First-principles data

formula	space group	system	method	remark	result	lab value
BaSr2Au3O6	C2/m	-	DFT-r2SCAN	-	density of electronic states g(E) within roughly 0.4 eV on either side of the Fermi level 1.125 states/eV per atom; maximum phonon frequency at Γ (simulation cell) 676.6 cm-1; energy of mixing ΔE_mix (reference states: BaAuO2 and SrAuO2, both in space group R-3m) 2.221 meV per atom	-
Cu5ZnGa2	I4/mmm	-	DFT-r2SCAN	-	reflectance at a wavelength of 450 nm 60 %; reflectance at a wavelength of 550 nm 73 %; reflectance at a wavelength of 633 nm 73 %; reflectance at a wavelength of 650 nm 73 %	-
Al2Li2SSe3	C2	-	DFT-HSE06	-	theoretical density 3.146 g/cm³; average nearest-neighbor distance ⟨dNN⟩ 2.360 angstrom; lattice constant a 12.01 angstrom; length of lattice vector b 5.818 angstrom; c-axis lattice parameter 5.760 angstrom; interaxial angle β in the conventional cell 117.9 deg	-
Ga2Ir	Pnma	193Ir Mössbauer spectroscopy	DFT-r2SCAN	-	Ir IS vs. Ir metal -0.53 mm/s	-
cubic YPt3(110)/perovskite CaSnO3(001) junction, fit 2	-	-	r2SCAN+rVV10	-	closest atomic contact across the interface 2.21 angstrom; interface dipole Δ 0.00122 eV	-
C3Hf2Mo	P63/mmc	-	DFT-r2SCAN	-	magnetic moment per atom 0.00 Bohr magnetons per atom	-
AuCs5O2Te	P4/mmm	-	SCAN+rVV10	-	electron effective mass m* 1.00 mₑ	-
As2CuNa5	P63/mmc	-	DFT-HSE06	-	computed energy band gap 0.93 eV	-
MoMnAl2	P4mm	-	DFT-r2SCAN	-	TCW -57 K	-
Sc4N2S3	C2/m	-	DFT-r2SCAN	-	maximum phonon frequency 794 cm-1; highest zone-centre LO frequency 794 cm-1; centroid of the phonon DOS 301 cm-1; first-moment Debye temperature 578 K; largest phonon band gap 71 cm-1; vibrational energy at 0 K 56.0 meV per atom	-
wulfenite (MoO4Pb)	I41/a	-	DFT-r2SCAN	-	electron effective mass m* 1.20 mₑ	-
Au2Si2U	P4/nmm	-	DFT-r2SCAN	-	magnetic moment per atom 0.00 Bohr magnetons per atom	-
BW2	I4/mcm	uniaxial [001] strain of -0.75%	TPSS	-	density of electronic states g(E) within roughly 0.2 eV on either side of the Fermi level 0.586 states/eV per atom	-
Fe4MgMo	F-43m	-	DFT-r2SCAN	-	CIE 1976 lightness 81; redness (a*) -5; b* value -2; colour coordinate C* (CIELAB) 5	-
Ga2Lu3Mn3Si	P-62m	-	DFT-r2SCAN	-	ratio of absorption cross-section to particle volume for a small sphere suspended in water at wavelengths of 400 to 700 nm 18 μm²/μm³; ratio of absorption cross-section to particle volume for a small sphere suspended in water at wavelengths of 700 to 1350 nm 4.6 μm²/μm³	-
AsFO	Cc	(100) in-plane biaxial strain of +1%	HSE06+D3	-	cell volume per atom 17.7 Å^3/atom	-
C10H8CdCl2N2	C2/c	-	r2SCAN+rVV10	-	EFG Vzz (Cl) -6.42 ×10²¹ V/m²; Cl-site field-gradient asymmetry parameter 0.69; Cl quadrupolar coupling constant CQ (absolute value) 12.7 MHz; highest zero-field quadrupole resonance frequency of the Cl nuclei 6.82 MHz	-
GdPdZn	P-62m	-	DFT-r2SCAN	-	shear elastic modulus 28 GPa; elastic modulus (E) 76 GPa	-
Co3Zn(11-20) slab	P-6m2	d_slab = 3.8 Å	r2SCAN+rVV10	-	computed energy band gap 0.00 eV	-
Hg4O8STe	P2	ultrathin sheet, 2-layer slab	r2SCAN+D3(BJ)	-	cleavage energy 0.83 J/m²	-
O9P2V2	Pbcn	-	r2SCAN+U	-	computed direct band gap 2.01 eV	-
AlMn3	I4/mmm	-	PBEsol+DMFT at 600 K with a fixed double counting, paramagnetic	-	DMFT bandgap Eg in the PM phase 0.0 eV; DMFT local moment μ_loc (instantaneous) 3.203 Bohr magnetons; local magnetic moment at long times in dynamical mean-field theory 2.84 Bohr magnetons	-
CsF8In2Mo	P-1	-	r2SCAN+U	-	convex hull distance ΔE_hull 64 meV per atom; theoretical density 4.21 g/cm³	-
rhombohedral Bi2Te3	-	-	revPBE+D3	-	longitudinal sound speed cl 3.07 km s⁻¹; transverse elastic wave velocity 1.79 km s⁻¹; Debye temperature TD 173 K	longitudinal speed of sound = 2.8 km/s (polycrystal, 300 K, resonant ultrasound), transverse speed of sound = 1.55 km/s (polycrystal, 300 K, resonant ultrasound), Debye temperature = 155 K (calorimetric, low-temperature limit)
CuO4W	P21/c	-	DFT-r2SCAN	-	mh* along [101] 3.8 mₑ; m*h (2° off [10−1]) 11 mₑ; b-axis hole mass mh,b 12 mₑ	-
Ir3Os3W2(0 0 1) slab	P21/m	slab: large	RPBE	-	DFT-RPBE adsorption energy E_ads of N -1.01 eV; DFT-RPBE adsorption energy E_ads of O -0.13 eV; nitrogen adsorption energy minus oxygen adsorption energy calculated with the RPBE functional -0.88 eV	-
Ag2CF6O2Ru	P-1	-	r2SCANh	the magnetic order is undecided	maximum atomic magnetic moment μ_max 1.20 Bohr magnetons; μ0M 0.00 T; energy of the lowest non-ferromagnetic order relative to the ferromagnetic state 0.0 meV per magnetic atom	-
Nb4CrSi3	I4/mcm	-	DFT-r2SCAN	-	density of states at the Fermi energy 0.40 per eV per atom	-
Hf4RhZr	P4/mmm	-	PET-OMat-S (machine-learned potential)	-	K0 108 GPa	-
UIn3	Pm-3m	(111) surface, ending in UIn3 over UIn3	DFT-r2SCAN	-	surface relaxation Δz of the outer U atoms (relative to the slab center, outward positive) -0.03 angstrom; surface relaxation Δz of the outer In atoms (relative to the slab center, outward positive) 0.16 angstrom	-
AsOY	Cm	Cl-on-O substitution, 1 in every 10 substituted	DFT-r2SCAN	doubtful: it includes the strain energy of another functional's geometry	substitution energy 4.14 eV	-
(Lu0.1In0.9)2Si2O7	C2/m	randomly substituted solid solution	DFT-r2SCAN	-	mixing energy 1.4 meV per atom; interaction parameter of mixing Ω_mix 0.086 eV per shared site; theoretical density 5.14 g/cm³; excess volume relative to Vegard's law 0.0 %	-